Computed values

BeCo2O4 [Fd-3m, No. 227]
functional: r2SCAN
net magnetic moment μ: 0.0 Bohr magnetons per atom

AgCuHgSiTe4 [I-4, No. 82]
functional: r2SCAN
net magnetic moment μ: 0.0 Bohr magnetons per atom

Mn2CoGe [F-43m, No. 216], (001) in-plane biaxial strain of -1%
functional: rSCAN
remark: doubtful: the run may have ended in a false, metastable or unconverged electronic or spin state
net magnetic moment μ: 2.2 Bohr magnetons per atom
experimental value: unstrained Mn2CoGe (F-43m): saturation moment per atom = 0.7475 μB (polycrystal, 5 K, SQUID)

KMnBr5 [P-1]
functional: r²SCAN+U+rVV10
net magnetic moment μ: 0.6 Bohr magnetons per atom

Mn2Pd3Au6 [C2/m, No. 12]
functional: r2SCAN
net magnetic moment μ: 0.0 Bohr magnetons per atom

ScCo2 [Fd-3m, No. 227]
functional: rVV10
net magnetic moment μ: 0.6 Bohr magnetons per atom

MoCrRhIr [Pmmm, No. 47]
functional: r2SCAN
net magnetic moment μ: 0.4 Bohr magnetons per atom

MnFeAl [Fmm2]
functional: PBEsol
net magnetic moment μ: 0.1 Bohr magnetons per atom

Na3Pu3SnSe8 [R-3m, No. 166]
functional: r²SCAN+rVV10
net magnetic moment μ: 1.0 Bohr magnetons per atom

FeNiPt [Imm2, No. 44]
functional: r2SCAN
net magnetic moment μ: 1.4 Bohr magnetons per atom

VZnGa [P63/mmc, No. 194], at 3 GPa
functional: PBEsol+D3(BJ)-ATM
net magnetic moment μ: 0.3 Bohr magnetons per atom

Li2MnGeO4 [Pmn21, No. 31]
functional: r²SCAN+U
net magnetic moment μ: 0.0 Bohr magnetons per atom

Ni3PdSb3 [P-3m1]
functional: r²SCAN+rVV10
net magnetic moment μ: 0.0 Bohr magnetons per atom

CdZnInOF5 [Pc]
functional: r²SCAN+rVV10
net magnetic moment μ: 0.0 Bohr magnetons per atom

Ni4Te3SO4 [I4mm], spins ferromagnetic
functional: PBEsol
net magnetic moment μ: 0.0 Bohr magnetons per atom

Sr2Cu2O5 [Pbam, No. 55]
functional: r2SCAN
net magnetic moment μ: 0.0 Bohr magnetons per atom